Simulation summary

Crystal  Symmetry  Case  Method  Remark  Result  experiment
rhombohedral TlScTe₂  #166  -  HSE06  -  computed E_gap 0.5 eV  -
monoclinic La₆Cu₆O₁₇  #12  -  r2SCAN  has imaginary modes; may be too low, without LO-TO splitting  phonon cutoff frequency 681 cm⁻¹  -
rhombohedral Li₈AmO₆  #148  -  r2SCAN  -  E_hull 10 meV atom⁻¹; E_coh 4.32 eV/atom; mass per unit volume 4.58 g/cm3; formation energy per atom including spin-orbit coupling -2.216 eV/atom  -
YSn3 on BeTe(110)  -  -  r2SCAN  -  interfacial energy per unit area (γ_int) -0.12 J m⁻²  -
trigonal ordered YIn₁.₅Ga₁.₅As₄  #156  -  r2SCAN  without LO-TO splitting  top zone-centre optical mode 270 cm⁻¹  -
monoclinic Ca₂Ag₇Al₃  #10  -  r2SCAN  -  real permittivity ε′ at 633 nm -11; imaginary part of the dielectric function at 633 nm 8.8  -
rhombohedral Au₆In  #148  -  PET-OMat-S (machine-learned potential)  without LO-TO splitting  top zone-centre optical mode 127 cm⁻¹  -
K4Ac3PuO8  R-3m  -  r2SCAN+U  -  EFG Vzz (Ac) 46.0 ×10²¹ V/m²; actinium electric field gradient (EFG) asymmetry parameter 0.28  -
tetragonal ScZr₃CON₂  #123  -  r2SCAN  -  shear modulus G 163 GPa; E 397 GPa  -
tetragonal GaAl₂N₃(100) surface  #119  6.3-Å-thick slab  HISS  -  computed E_gap 4.1 eV  GaAl2N3 (alloy, P63mc): band gap 4.87 eV (film, optical transmittance and reflectance)
MnO2  Fd-3m  at 300 K  r2SCAN+U  -  3rd-order/2nd-order force ratio in percent for thermal displacements with classical statistics 12; % of heat-carrying phonon scattering from 4ph processes 2; coherences' conductivity κC as a percentage of total lattice thermal conductivity 1  -
rhombohedral Co₃MoN₄  #160  -  r2SCAN  -  enthalpy of formation 0.0 eV/atom  -
rhombohedral Mg₂Pd₃Ag₂  #166  -  r2SCAN  -  bare Drude plasma energy 5.66 eV; minimum unscreened ħω_p over polarizations 5.52 eV; first (lowest) plasmon energy 6.80 eV; negative of the ratio of the real to the imaginary part of the permittivity at 633 nm 0.76; solar absorptance αs (opaque) 31 %; visible light transmission (VLT) through a 10 nm film 37 %  -
tetragonal ordered Sr₀.₂Ca₀.₈Zn  #123  -  r2SCAN  -  ρλ along the worst axis 15.6 ×10⁻¹⁶ Ω m²  -
orthorhombic Ca₂Hg  #62  -  r2SCAN  -  elastic tensor component C44 18.0 GPa; elastic tensor component C55 12.0 GPa; elastic tensor component C66 24.6 GPa  -
arsenene monolayer/Co(0001) interface  -  -  r2SCAN+rVV10  -  unrelaxed work of separation W_sep 1.522 J m⁻²; out-of-plane spacing between the 2D layer and the electrode 2.227 Å; work function Φ of the contact 5.102 eV; ΔE_vac on adding the sheet -0.669 eV  -